Calculations on La3Pd4Al7 in C2/m with r2SCAN yield a states at the Fermi level per eV per atom of its element (La 5d) of 0.70, a states at the Fermi level per eV per atom of its element (La 4f) of 0.071, a states at the Fermi level per eV per atom of its element (Pd 4d) of 0.15 and a states at the Fermi level per eV per atom of its element (Al 3p) of 0.38.
With r2SCAN, we obtain for CuNiSe3 in C2/m a permittivity at 633 nm (ε1) of -6.4 and a permittivity at 633 nm (ε2) of 20.
With r2SCAN, we obtain for Zr2O in P312 a net magnetic moment of 0.00 μB/atom.
Calculations on KLiU2S4 in Cmcm with r2SCAN yield an energy above hull of 9 meV/atom, a cohesive energy of 4.93 eV/atom, a density of 5.47 g/cm³ and a formation energy with spin-orbit coupling of -1.765 eV/atom.
Calculations on Zn_i in alpha-silicon nitride in P31c with HSE06 yield a transition level above valence band (+2/+1) of 2.71 eV, a transition level below conduction band (+2/+1) of 3.42 eV, a transition level above valence band (+1/0) of 3.43 eV, a transition level below conduction band (+1/0) of 2.71 eV, a transition level above valence band (0/-2) of 5.47 eV and a transition level below conduction band (0/-2) of 0.67 eV.
Calculations on the (001) surface of BaCdS2 in Pnma (ending in S over Cd) with r2SCAN+rVV10 yield a surface energy of 0.71 J/m2.
Calculations on K3Ce2ErS6 in C2/m with r2SCAN+rVV10 yield an electron mass (at 2° from the normal to the ab plane) of 1.2 m_e, an electron mass (at 2° from a) of 1.6 m_e and an electron mass (along b) of 1.7 m_e.
With r2SCAN, we obtain for Ba2Pd6GeB in R-3m a shear modulus of 22.8 GPa, a Young's modulus of 63.4 GPa, a Poisson ratio of 0.39, a density of 8.51 g/cm³, a hydrostatic bulk modulus of 97.5 GPa and a universal anisotropy index of 0.48.
Calculations on Zr6MnAl2 in P-62m with r2SCAN yield a mean Bader charge (Zr) of 0.80 e, a mean Bader charge (Mn) of -1.83 e and a mean Bader charge (Al) of -1.47 e.
With r2SCAN, we obtain for Pd3Ag3Au2 in Pmmm (remark: metallic, and in good metals electrons carry most of the heat) a bulk over shear modulus of 3.73, a longitudinal sound speed of 3.85 km/s, a transverse sound speed of 1.71 km/s, a mean sound speed of 1.93 km/s, a Debye temperature of 226 K and a minimum lattice thermal conductivity of 0.63 W/(m K).
Calculations on FeGa in R-3m with r2SCAN+SOC yield a spin magnetisation of 1.04 T.
With r2SCAN+rVV10, we obtain for UTe4Br5 in P-1 an energy above hull of 0.0 meV/atom, a cohesive energy of 3.20 eV/atom, a density of 5.42 g/cm³ and a formation energy with spin-orbit coupling of -0.862 eV/atom.
With PBEsol, we obtain for cadmium diarsenide in I4122 (ε_biax = +1% in the (110) plane) a median energy of the optical transitions of 2.749 eV, an energy relative to the unstrained cell of 1.366 meV/atom and a mean in-plane stress, positive in tension of 0.993 GPa.
With r2SCAN+rVV10 with HSE06 band edges, we obtain for Bi_i in thallium bismuth telluride in R-3m (at the allowed chemical potentials that minimize its formation energy) (remark: further charges may be stable) a formation energy with Fermi level in mid gap of 1.96 eV.
With HSE06, we obtain for MoRh2Zn in P4/mmm a formation energy of -0.40 eV/atom.
With PET-MAD-S 1.6 (machine-learned potential), we obtain for BaLaPd2Ga2 in P-3m1 a volume of 25.1 Å³/atom.
Calculations on MnRuAl in P4/nmm with r2SCAN yield a bulk modulus of 236 GPa.
Calculations on Mg2NiIrO6 in P21/c with r2SCAN+U yield a states at Fermi level with spin-orbit coupling of 0.02 per eV per atom.
Calculations on Va_Sr in SrCa5S6 in C2/m with r2SCAN with HSE06 band edges yield an emission width at 300 K (electron capture at charge +2) of 0.68 eV.
With r2SCAN, we obtain for Y4C2TeS in P-6m2 a unscreened plasma energy of free electrons of 1.57 eV, a least unscreened plasma energy over polarisations of 0.55 eV, a lowest plasmon of 0.55 eV, a width of clear window above plasmon of 0.00 eV, a sunlight absorbed by an opaque piece of 68 % and a daylight through a 10 nm film of 46 %.
With r2SCAN, we obtain for LaCu2Al4 in Pnma an electrons per atom (filled shells, Al 3p) of 2.3 and a band centre from the Fermi level (filled shells, Al 3p) of -3.48 eV.
Calculations on Fe2Co in C2/m with r2SCAN yield a states at the Fermi level of 0.35 per eV per atom.
With r2SCAN+rVV10, we obtain for Sn3F8 in P21/c a lattice constant a of 5.045 Å, a lattice constant b of 5.277 Å, a lattice constant c of 13.37 Å, a density of 5.116 g/cm³, a mean distance to the nearest neighbour of 2.020 Å and a β of the conventional cell of 112.1 °. Measurements on it find a = 5.215, b = 5.321 Å (single crystal, single-crystal X-ray diffraction, on the paper's own axes).
With HSE06+D3, we obtain for C4H6N2Te2Pb in Pmmn (under 1 GPa pressure) a density of 3.787 g/cm³, a mean distance to the nearest neighbour of 1.301 Å and a mean distance from the Pb site to its 4 nearest neighbours of 2.319 Å.